Simulation summary

At the HSE level, CoNi₃F₈ (C222, orthorhombic) shows a computed smallest direct band-gap energy Eg,dir of 5.01 eV. At the r2SCAN+rVV10 level, YbLiRb₂Cl₆ (Fm-3m, cubic) shows a convex hull distance ΔE_hull of 0.0 meV/atom, a crystal binding energy relative to isolated atoms of 3.71 eV/atom, a volumetric mass density of 3.55 g/cm³ and a ΔHf (incl. SOC) of -2.386 eV/atom. At the r²SCAN level, GaAu₈Si₂ (C2/m, monoclinic) shows a bare intraband plasma frequency ħω_p of 4.75 eV, a lowest unscreened intraband plasma energy over electric-field directions of 4.10 eV, a quasi-static Q_LSPR (−ε1/ε2) at 633 nm of 1.0, a fraction of incident sunlight absorbed by an opaque specimen of 27 %, a fraction of daylight transmitted by a 10-nm-thick film of 23 % and a hyperbolic bandwidth of 0.00 eV. At the r²SCAN level, Zn₂Mg₉Ca (I4₁/amd, tetragonal) shows a density of electronic states at εF of 0.33 per eV per atom. According to HSE, NiAs-type AlAs (P6₃/mmc, hexagonal) (+1% biaxial strain in the (0001) plane) has a V/N of 18 Å³ per atom. In experiments on unstrained AlAs (F-43m), the volume is 22.67 Å³/atom (diffraction). According to r²SCAN, Mg2C3 (Pnnm) (-2.4% biaxial strain in the (001) plane) has a lowest zone-centre optic mode frequency (negative when imaginary) of 107.5 1/cm, a direction-averaged optical dielectric constant of 5.184 and a directionally averaged long-wavelength refractive index of 2.277. According to r2SCAN+rVV10, Cs₃SbSe₃ (P2₁3, cubic) has a K0 of 13 GPa. According to r2SCAN+D3(BJ)-ATM+SOC, In₄NSb₃ (Pmm2, orthorhombic) has a formation enthalpy of 0.0 eV/atom. According to r²SCAN, La2Ir2In (P4/mbm) has a density of electronic states at εF of 0.45 per eV per atom. According to HSE, PbTa3(PO4)6 (R3) has a largest sphere-integrated Pb moment magnitude of 0.22 Bohr magnetons. At the r²SCAN level, Sn₂AlLa₅ (I4/mcm, tetragonal) shows an on-site magnetic moment m_Al of -0.03 Bohr magnetons and an on-site magnetic moment m_Sn of -0.03 Bohr magnetons. At the r²SCAN level, Y2Pd2Ga3 (C2/m) shows an interband contribution to ε2 at 0.5 eV of 86, an interband contribution to ε2 at 0.75 eV of 62, an interband contribution to ε2 at 1 eV of 34, an interband contribution to ε2 at 1.25 eV of 32, an interband contribution to ε2 at 1.5 eV of 25 and an interband contribution to ε2 at 2 eV of 15. According to r²SCAN, a neutral Yᵢ center in melilite-type Y₂Be₂SiO₇ (48-atom cell, from the pure elements) has an E_form of 8.0 eV. At the HSE level, BaRb₂GeTe₄ (P2₁2₁2₁, orthorhombic) shows a computed smallest direct band-gap energy Eg,dir of 1.87 eV. According to rVV10, CClN (I4mm, tetragonal) (at 1.5 GPa) has an elastic modulus C44 of -3.42 GPa. At the r2SCAN+rVV10 level, the Ni(100)/ML WSSe (Se side down) contact shows an ideal work of separation (unrelaxed) of 1.229 J m-2, a sheet-to-surface distance of 2.224 Å, a contact work function of 5.055 eV and a change in E_vac after adding the 2D layer of -0.104 eV. According to r2SCAN with HSE06 band edges, a v_N center in alpha-P₃N₅ (C2/c, monoclinic) (site 8f at 0.13 0.36 0.19) (remark: further charges may be stable) has a PL FWHM (300 K, hole capture, initial charge -1) of 0.68 eV. According to r2SCAN+U+rVV10, NiO₂ (P6₃mc, hexagonal) (at 600 K) has a κ_lat of 120 W m⁻¹ K⁻¹, an isotope-pure lattice thermal conductivity (LTC) of 130 W m⁻¹ K⁻¹, a lattice contribution to the thermal conductivity with 100 nm grains of 66 W m⁻¹ K⁻¹, a phononic thermal diffusivity of 30 mm²/s, a heat capacity at constant volume (Cv) of 3.81 MJ/(m³ K) and a heat-capacity-weighted phonon–phonon linewidth in per cent of frequency of 0.47. According to r²SCAN, the (100) Rh₂CaSi₂ surface (I4/mmm, tetragonal) (4.0 Å film) has a γ_surf of 1.8 J m-2. According to r²SCAN, CaV2O6 (C2/c) has an electron occupation of the 3d subshell per vanadium atom of 2.9, a V 3d-band center vs. VBM (occupied states) of -2.82 eV, an electron occupation of the 2p subshell per oxygen atom of 4.8 and an O 2p-band center vs. VBM (occupied states) of -1.73 eV. At the r²SCAN level, Y2S (P63mc) (on the lattice of Sc2S) shows an intrinsic resistivity at 300 K of 70 uOhm cm. According to r²SCAN, IrSr₃Rb₃O₈ (R-3m, rhombohedral) has a density of electronic states at εF of 0.52 per eV per atom. According to r2SCAN+U, WCrO₃ (P2₁/c, monoclinic) has a conduction-band density-of-states effective mass of 6.7 m_e, an effective DOS Nc (T = 300 K) of 4.3e+20 cm⁻³, an energy of the next same-spin conduction band above the lowest conduction band of 0.00 eV, a hole effective mass of 15 m_e, a mdh* of 16 m_e and an effective density of states at the valence band edge at 300 K of 1.6e+21 cm⁻³. According to r2SCAN with the RPA's correction, a neutral v_O center in SnPtO₄ (I4₁md, tetragonal) has a V_O formation energy (RPA-corrected) of 3.63 eV.